formula; space group; functional; valence-band-to-4f charge-transfer energy [eV]; Ln valence from DFT+Hubbard-I
K₂EuNbO₄S; P4/nmm; the Hubbard-I limit (on PBEsol, with multiplets scaled to measurement); 3.0; 3